crystal & space group & case & method & remark & result & measured \\
\hline
fcc nickel & - & (100) facet, top layer Ni, then Ni & r2SCAN meta-GGA & - & WF 4.97 eV & work function = 4.9 eV ((100) face) \\
monoclinic Sc$_3$Ga$_2$Al$_4$ & C2/m, #12 & - & r2SCAN meta-GGA & - & ρλ along the worst axis 22.8 ×10⁻¹⁶ Ω m² & - \\
orthorhombic Ta$_6$Si$_5$ & Ibam, #72 & - & r2SCAN meta-GGA & - & density of states at the Fermi level with spin-orbit coupling 0.43 per eV per atom; cohesion energy calculated with SO coupling 6.74 eV per atom & - \\
monoclinic SmMoO$_4$F & P2$_1$/c, #14 & - & HSE06 hybrid DFT & 4f moments left out & net magnetization 0.00 μB per atom & - \\
tetragonal tin diselenide (SnSe$_2$) & I-42d, #122 & - & DFT-LDA & doubtful: it relaxed to a cell whose proportions differ from the given one's by over 8% & computed band gap 0.76 eV & SnSe2 (1T layered hexagonal (trigonal), P-3m1): band gap = 1.21 eV (77.6 K, scanning tunneling spectroscopy) \\
Ruddlesden–Popper Sr$_4$Cr$_3$O$_{10}$ & - & - & r2SCAN meta-GGA & - & atomic volume 11.8 A^3/atom & - \\
hexagonal BaTaS$_3$ & P6$_3$/mmc, #194 & - & r2SCAN meta-GGA & - & density of states at the Fermi level 0.23 per eV per atom & - \\
triclinic Sr$_3$Co$_2$RuO$_9$ & P1, #1 & - & r2SCAN+U & - & ρλ along the worst axis 123 ×10⁻¹⁶ Ω m²; degree of spin polarization of the current 100 % & - \\